Na2Ce2US6 (C2/m)
functional: r2SCAN+rVV10
CBM effective mass: 5.20 m_0

Ti3Cu2Hg2Zn2 (I4/mmm)
functional: DFT-r2SCAN
average volume per atom: 16 Å³/atom

Sr3SeO6 (No. 14)
functional: DFT-r2SCAN
number of electrons in occupied 4p states per Se atom: 1.3
occupied Se 4p band centre relative to the VBM: -5.62 eV
number of electrons in occupied 2p states per O atom: 5.1
occupied O 2p band centre relative to the VBM: -1.88 eV

Mn3Pt (No. 115)
functional: DFT-r2SCAN
relative change in magnetic moment per unit volumetric strain, (dM/M)/(dV/V): 0.60
modulus of hydrostatic compression: 121 GPa
measured: Mn3Pt (Pm-3m): bulk modulus 111 GPa

ScV4Ru5 (No. 123)
functional: DFT-r2SCAN
number of electrons in occupied 3d states per Sc atom: 1.9
occupied Sc 3d band center relative to the Fermi level: -2.62 eV
number of electrons in occupied 3d states per V atom: 3.8
occupied V 3d band center relative to the Fermi level: -2.81 eV
number of electrons in occupied 4d states per Ru atom: 7.3
occupied Ru 4d band center relative to the Fermi level: -3.38 eV

Ba3BeN2O (No. 123)
functional: DFT-HSE06
calculated minimum direct energy gap: 1.495 eV

C5H5AgO4 (No. 15)
functional: r2SCAN+rVV10
bulk elastic modulus: 13 GPa

Si2(CN2)N2 (No. 41)
functional: G0W0 from r2SCAN
calculated min. direct gap (G0W0, incl. SOC): 7.24 eV
calculated difference between the direct and fundamental band gaps (G0W0+SOC): 0.03 eV

ramsdellite MnO2
functional: r2SCAN+U
elastic stiffness C44: 74.9 GPa
elastic stiffness C55: 87.3 GPa
elastic stiffness C66: 148 GPa

MgV4O8 (No. 44)
functional: DFT-HSE06
calculated E_gap: 2.1 eV

KNa3Tl2I6 (No. 12)
functional: r2SCAN+rVV10
calculated E_gap: 3.3 eV

Fe3Rh4Ge (No. 123)
functional: DFT-r2SCAN
site-resolved magnetic moment (Rh): 0.21 μB

InTe (No. 166)
functional: HSE06+SOC
relaxation-time-normalized electrical conductivity of the undoped crystal at 600 K: 0.0016 ×10¹⁸ per Ω m s
relaxation-time-normalized electrical conductivity of the undoped crystal at 900 K: 0.042 ×10¹⁸ per Ω m s

La2AgGa3Al4 (P-4m2)
functional: DFT-r2SCAN
CIELAB lightness L*: 81
CIELAB red-green coordinate a*: 0.00
b*: 2
C* (CIELAB color): 2

Ca6Mg3Zn (P21/m)
functional: DFT-r2SCAN
EFG V_zz (Zn): -1.24 ×10²¹ V/m²
quadrupole asymmetry parameter for zinc: 0.45
Zn quadrupolar coupling constant C_Q (absolute value): 3.67 MHz
frequency of the uppermost Zn NQR line: 1.06 MHz

Ta2WMoCo8 (P3m1)
functional: DFT-r2SCAN
single-crystal elastic constant C13: 142.1 GPa
single-crystal elastic constant C33: 307.4 GPa
single-crystal elastic constant C44: 72.13 GPa
maximum spin magnetic moment on a single atom: 1.828 μB
VRH Poisson's ratio: 0.330
speed of sound (longitudinal, polycrystalline): 5.117 km/s

TaSe2 (No. 12)
functional: r2SCAN+rVV10
formation energy from the elements: -0.9 eV/atom

Lu4Zr3O12 (No. 1), missing O atom, site 1a at 0.57 0.12 0.46
functional: r2SCAN with HSE06 band edges
remark: further charges may be stable
(+2/+1) charge transition level above the VBM: 3.77 eV
(+2/+1) charge transition level below the CBM: 2.18 eV
(+1/0) charge transition level above the VBM: 4.20 eV
(+1/0) charge transition level below the CBM: 1.76 eV
(0/-1) charge transition level above the VBM: 5.00 eV
(0/-1) charge transition level below the CBM: 0.96 eV

GdPSe2S2 (No. 2)
functional: r2SCAN+rVV10 shifted to the HSE06 gap
calculated onset–gap separation (E_onset − E_gap): 0.49 eV
absorption threshold for vertical transitions at α = 10 μm⁻¹: 3.56 eV
optical absorption coefficient for vertical transitions at a wavelength of 589 nm: 0.00 per μm
theoretical maximum power conversion efficiency of a 0.5 μm thick solar cell from direct absorption: 8.9 %

KAuS5 (No. 72)
functional: DFT-r2SCAN
bulk elastic modulus: 16 GPa

Nd2TiO5 (No. 62)
functional: DFT-r2SCAN
root-mean-square displacement of Nd along one axis at 298 K: 0.067 Å
root-mean-square displacement of Ti along one axis at 298 K: 0.064 Å
root-mean-square displacement of O along one axis at 298 K: 0.082 Å

Na3LiSe2 (No. 115)
functional: DFT-r2SCAN
number of electrons in occupied 4p states per Se atom: 5.4
occupied Se 4p band centre relative to the VBM: -0.75 eV

glassy Hf0.71Al0.22Sc0.07O1.24N0.41
functional: r2SCAN with HSE06's shift
remark: a learned potential made the glass
calculated Tauc optical gap: 3.898 eV
optical constant n at 633 nm: 2.199

YTeO4F (C2/m)
functional: DFT-r2SCAN
CBM effective mass: 0.79 m_0

CsCl-type YSb (No. 221)
functional: r2SCAN+rVV10
average volume per atom: 27 Å³/atom
measured: YSb (Fm-3m): volume 29.28 Å³/atom (diffraction)

CsAuSe3 (No. 15), n-type carriers
functional: r2SCAN+SOC
S (900 K, doping 1e+18 cm⁻³): -631 μV K⁻¹
S (900 K, doping 1e+19 cm⁻³): -439 μV K⁻¹
S (900 K, doping 1e+20 cm⁻³): -261 μV K⁻¹
S (900 K, doping 1e+21 cm⁻³): -130 μV K⁻¹

InGaO3 (Cmc21), +2% biaxial strain in the (010) plane
functional: HSE06+D3
d_max from In to its first coordination shell: 2.252 Å
lattice strain Δd/d_0 of the (010) planes: -2.199 %

Ag2Cu(SO4)F2 (No. 8)
functional: DFT-r2SCAN
average volume per atom: 13 Å³/atom

Cd2SnSiAs4 (No. 82)
functional: r2SCAN+SOC
remark: The undoped crystal's own electrons and holes change the coefficient by 10 μV/K or more up to 10¹⁸ per cm³ at 600 K and up to 10¹⁹ at 900 K, and the second set's often at heavier doping and lower temperature too. Those values hang on the gap, and on giving electrons and holes the same relaxation time. r2SCAN usually makes a gap too narrow. HSE06 gives these bands a gap of 0.89 eV
Seebeck coefficient S_a of the undoped material at room temperature: -725 μV K⁻¹
Seebeck coefficient S_a of the undoped material at 600 K: -344 μV K⁻¹
Seebeck coefficient S_a of the undoped material at 900 K: -223 μV K⁻¹
intrinsic Seebeck coefficient along the c axis at room temperature: -655 μV K⁻¹
intrinsic Seebeck coefficient along the c axis at 600 K: -319 μV K⁻¹
intrinsic Seebeck coefficient along the c axis at 900 K: -200 μV K⁻¹

Y4SiAsTe2 (No. 10)
functional: r2SCAN+rVV10
bulk elastic modulus: 71 GPa

VIrP (Pnma)
functional: DFT-r2SCAN
hole effective mass along the a axis: 0.62 m_0
m_h* along c: 1.6 m_0
effective hole mass parallel to b: 1.8 m_0

SrAl2(PO4)2F2 (No. 19), neutral missing F atom, site 4a at 0.21 0.26 0.46, F-rich
functional: DFT-r2SCAN
unrelaxed formation energy E_f: 7.09 eV
total moment difference (final − initial): 1 μB